When unstrained CdTe (F-43m) is measured, the thermal conductivity is 7.5 W/(m K) (300 K). When unstrained CdTe (zincblende, F-43m) is measured, the thermal conductivity is 0.0628 W/(cm K) (approximate).
Q: What does PBEsol give for the cadmium telluride CdTe ((001) biaxial strain, ε = +1%)?
A: The lowest q = 0 optical phonon frequency ν_opt (minus sign if imaginary) is 139.0 cm⁻¹, the direction-averaged lattice contribution to the thermal conductivity at room temperature is 6.442 W/(m K), the phonon thermal conductivity perpendicular to the c-axis at room temperature is 6.442 W/(m K), the phonon thermal conductivity along the c-axis at room temperature is 6.441 W/(m K) and the κ_l,avg (300 K, no isotope scattering) is 6.592 W/(m K).

Q: What does PBE give for hexagonal palladium selenide PdSe (P63/mmc)?
A: The lowest q = 0 optical phonon frequency ν_opt (minus sign if imaginary) is 86.13 cm⁻¹.